r²SCAN+rVV10 gives 2H-molybdenum disulfide (MoS2) a mean atomic volume Vat (T = 300 K) of 18.37 Å³/atom, a ρ(300 K) of 4.82 g/cc, a B_static of 35 GPa, a bulk modulus (0 K) of 34 GPa, a bulk modulus (300 K) of 32 GPa and a Cp(300 K) of 62.7 J/(mol K). As measured, it has a volume of 17.73 Å³/atom (diffraction), a density of 4.9 g/cm³ (molybdenite), a bulk modulus of 53.4 GPa and a heat capacity of 15.406 cal/(mol K) (298 K).
r²SCAN+rVV10 gives GeSe2 (germanium diselenide) [Fdd2, No. 43] a mean atomic volume Vat (T = 300 K) of 29.49 Å³/atom, a ρ(300 K) of 4.33 g/cc, a B_static of 20 GPa, a bulk modulus (0 K) of 20 GPa, a bulk modulus (300 K) of 18 GPa and a Cp(300 K) of 70.5 J/(mol K). Experimentally, GeSe2 (orthorhombic) has a density of 4.345 g/cm³. Experimentally, GeSe2 (phase not stated) has a heat capacity of 71.2 J/(mol K) (298.15 K).
r²SCAN gives CuNb2O6 (copper niobate) [Pbcn, No. 60] a mean atomic volume Vat (T = 300 K) of 11.40 Å³/atom, a ρ(300 K) of 5.59 g/cc, a B_static of 132 GPa, a bulk modulus (0 K) of 126 GPa, a bulk modulus (300 K) of 120 GPa and a Cp(300 K) of 171.0 J/(mol K). Experiment gives CuNb2O6 (Pbcn) a volume of 11.26 Å³/atom (diffraction). Experiment gives CuNb2O6 (phase not stated) a density of 5.6 g/cm³.
r²SCAN gives alpha-quartz-type gallium arsenate (GaAsO4) [P3121, No. 152] a mean atomic volume Vat (T = 300 K) of 13.93 Å³/atom, a ρ(300 K) of 4.14 g/cc, a B_static of 36 GPa, a bulk modulus (0 K) of 36 GPa, a bulk modulus (300 K) of 35 GPa and a Cp(300 K) of 106.2 J/(mol K). In the lab, it shows a volume of 13.63 Å³/atom (293 K, diffraction), a density of 4.2 g/cm³ (hexagonal) and a heat capacity of 118.26 J/(mol K) (298 K).
r²SCAN+rVV10 predicts that PdTe2 (palladium ditelluride) [P-3m1, No. 164] has a mean atomic volume Vat (T = 300 K) of 24.75 Å³/atom, a ρ(300 K) of 8.09 g/cc, a B_static of 61 GPa, a bulk modulus (0 K) of 60 GPa, a bulk modulus (300 K) of 55 GPa and a Cp(300 K) of 74.7 J/(mol K). Experimentally, PdTe2 (P-3m1) has a volume of 23.90 Å³/atom (113 K, diffraction), a density of 8.29 g/cm³ (CdI2 type, polycrystal), a bulk modulus of 102 GPa (trigonal CdI2 type, high-pressure X-ray diffraction) and a heat capacity of 76.6 J/(mol K) (merenskyite, 298.15 K).
r²SCAN predicts that Sr3SiO5 (tristrontium silicate) [P4/ncc, No. 130] has a mean atomic volume Vat (T = 300 K) of 14.68 Å³/atom, a ρ(300 K) of 4.66 g/cc, a B_static of 59 GPa, a bulk modulus (0 K) of 58 GPa, a bulk modulus (300 K) of 56 GPa and a Cp(300 K) of 177.3 J/(mol K). In the lab, Sr3SiO5 (P4/ncc) shows a volume of 14.44 Å³/atom (diffraction).
r²SCAN gives ilmenite-type calcium stannate (CaSnO3) a mean atomic volume Vat (T = 300 K) of 13.51 Å³/atom, a ρ(300 K) of 5.08 g/cc, a B_static of 134 GPa, a bulk modulus (0 K) of 131 GPa, a bulk modulus (300 K) of 129 GPa and a Cp(300 K) of 98.5 J/(mol K). As measured, CaSnO3 (R-3) has a volume of 13.29 Å³/atom (diffraction). As measured, CaSnO3 (GdFeO3-type perovskite, Pnma) has a bulk modulus of 163 GPa (isothermal, from high-pressure compression). As measured, CaSnO3 (perovskite type, Pnma) has a density of 5.572 g/cm³ (X-ray cell volume).
r²SCAN predicts that V5S8 (pentavanadium octasulfide) [C2/m, No. 12] has a mean atomic volume Vat (T = 300 K) of 17.60 Å³/atom, a ρ(300 K) of 3.71 g/cc, a B_static of 69 GPa, a bulk modulus (0 K) of 68 GPa, a bulk modulus (300 K) of 66 GPa and a Cp(300 K) of 290 J/(mol K). In experiments on V5S8 (C2/m), the density is 3.9 g/cm³ (single crystal, F2/m setting, measured density).